According to r²SCAN+U, LaCoB$_{5}$O$_{10}$ (P2$_{1}$/c, #14) has a net magnetization of 0.22 T.

According to r2SCAN meta-GGA, CuAl2-type iron distannide has a mass per unit volume of 8.45 g cm⁻³, a decomposition energy ΔE$_{d}$ (compound minus competing phases) of 124 meV per atom, a cohesive energy (E$_{coh}$) of 3.60 eV atom⁻¹ and an electronic DOS g(E$_{F}$) of 0.18 per eV per atom.

At the HSE06 hybrid DFT level, the N$_\text{O}$–N$_\text{O}$ pair in α-quartz silicon dioxide (remark: the host may rearrange around N_O–N_O(0); N_O–N_O(0) may not be converged) shows a binding energy of the complex (Fermi level in the middle of the gap, > 0 is attractive) of 0.85 eV and a binding energy of the complex (neutral defects, > 0 is attractive) of 1.15 eV.

According to r2SCAN meta-GGA, CsPt(SO4)2 (P-1) (at 300 K) has a 90% quantile of the κ$_{L}$-weighted phonon frequency distribution for a 100 nm grain size of 384 cm^-1.

At the r2SCAN meta-GGA level, Al$_\text{Si}$ (site 3 of 3) in Sn$_{3}$Si$_{5}$Ge$_{8}$ (I$\bar{4}$, #82) (substitution level 1/10) shows a lattice constant a of 5.774 angstrom, a cell parameter along the c axis of 22.99 angstrom, a ⟨d$_{NN}$⟩ (dopant site, 4-fold coordination) of 2.482 angstrom and a relative change in mean atomic volume of 0.746 %.

According to mBEEF, Li$_{2}$LaYCu$_{4}$P$_{4}$ (P$\bar{3}$m1, #164) ((2,2) superlattice) has an average DOS within approximately ±0.4 eV of the Fermi level of 0.068 states/eV per atom.

At the r2SCAN meta-GGA level, the (10-11) surface of Ba3SrIrO6 (R-3c) (ending in half a plane of Ba over O, from the bulk band edges) (remark: The ionisation energy lies outside the usual range, so it may be wrong) shows a VBM depth below vacuum of 3.52 eV.

At the r2SCAN meta-GGA level, V$_{5}$GaC$_{2}$ (Immm, #71) shows an E$_{form}$ of -0.48 eV atom⁻¹.

According to r2SCAN meta-GGA, Tb$_{2}$Rh$_{4}$Ga$_{3}$ (Cmce, #64) (remark: 4f moments left out) has a total magnetic moment per atom of 0.00 μ_B/atom.

According to r2SCAN meta-GGA, DyPdIn (P-62m) has an ω$_{p}$ of 3.8 eV, a Fermi-surface rms of the electron group velocity of 0.35 ×10⁶ m/s, a D(E$_{F}$) including both spins of 0.97 per eV per atom, an EPC constant λ of 0.83, an electron-phonon coupling parameter for transport of 0.77 and a phonon energy ħω where cumulative λ$_{tr}$(ω) reaches λ$_{tr}$/2 of 10 meV.

At the r2SCAN meta-GGA level, neutral V$_\text{N}$ in Sc$_{2}$ZrN$_{3}$ (P$\bar{3}$m1, #164) (at the N-rich extreme) shows a defect formation energy of 4.20 eV.

According to r2SCAN meta-GGA, Ba$_{2}$Sr$_{4}$Ca (C2/m, #12) has a nearest-neighbour spacing d(Sr–Sr) of 3.93 angstrom and a first-neighbor distance r(Ba–Ca) of 4.07 angstrom.

At the r²SCAN+rVV10 level, CsBi$_{2}$Cl$_{8}$ (Cmmm, #65) shows a nearest-neighbour spacing d(Cl–Cl) of 2.62 angstrom, a first-neighbor distance r(Bi–Cl) of 2.72 angstrom and a first-neighbor distance r(Cs–Cl) of 3.54 angstrom.

According to r2SCAN meta-GGA, Ni$_{9}$PtGe$_{2}$ (P4/mmm, #123) has a width of the hyperbolic region of 0.00 eV and an average interband ε₂ between 800 and 2500 nm of 65.

According to SevenNet-0 (machine-learned potential), Na$_{2}$SiSe$_{3}$ (Cmc2$_{1}$, #36) has a K$_{0}$ of 21 GPa.

At the r²SCAN+SOC level, Y$_{2}$Ru$_{3}$Al (P6$_{3}$/mmc, #194) shows a spin magnetization of 0.23 T.

At the DFT (PBEsol) level, TlSe-type InGaTe$_{2}$ (remark: without LO-TO splitting) shows a highest Γ-point phonon frequency of 218 cm^-1.

At the r²SCAN+rVV10 level, lanthanum diiodide (I4/mmm, #139) shows an out-of-plane distance between a layer's outermost nuclei of 3.81 angstrom, a monolayer strain on release from the crystal of 0.0 %, a basal spacing of the crystal of 7.01 angstrom and a d$_{min}$ (interlayer, atom to atom) of 4.25 angstrom.

According to HSE06+SOC, YAuTe2 (Amm2) has an intrinsic conductivity normalised by the relaxation time τ at 300 K of 500 ×10¹⁸ per Ω m s, an intrinsic conductivity normalised by the relaxation time τ at 600 K of 500 ×10¹⁸ per Ω m s and an intrinsic conductivity normalised by the relaxation time τ at 900 K of 500 ×10¹⁸ per Ω m s.

At the HSE06 hybrid DFT level, Mg$_{3}$Ni$_{3}$MnO$_{8}$ (R$\bar{3}$m, #166) shows an E$_{form}$ of -2.08 eV atom⁻¹.

At the AM05 level, Al$_{3}$BP$_{3}$Sb (P3m1, #156) shows an E$_{form}$ of -0.05 eV atom⁻¹.

According to r2SCAN meta-GGA, La$_{8}$IrPt$_{2}$C (P2/m, #10) has a 5d orbital population per La atom (occupied states) of 2.0, a band center ε_5d − E$_{F}$ of occupied La states of -1.93 eV, a 4f orbital population per La atom (occupied states) of 0.2, a band center ε_4f − E$_{F}$ of occupied La states of -2.14 eV, a 5d orbital population per Ir atom (occupied states) of 7.9 and a band center ε_5d − E$_{F}$ of occupied Ir states of -2.99 eV.

According to HSE06+D3, niobium pentafluoride (C2/m, #12) has a lattice constant a of 9.595 angstrom, a length of lattice vector b of 14.422 angstrom, a cell parameter along the c axis of 5.076 angstrom and a β of 96.48 deg. In the lab, it shows a = 9.486, b = 14.297, c = 4.989 Å (single crystal, 100 K, single-crystal XRD, on the paper's own axes).

At the r²SCAN with HSE06 band edges level, S on N's site in Sr2NbN3 (C2/c) (site 8f at 0.17 0.34 0.37, in the growth that favours it most) shows a formation energy at the VBM for charge state 0 of 2.22 eV and a formation energy at the VBM for charge state -1 of 5.04 eV.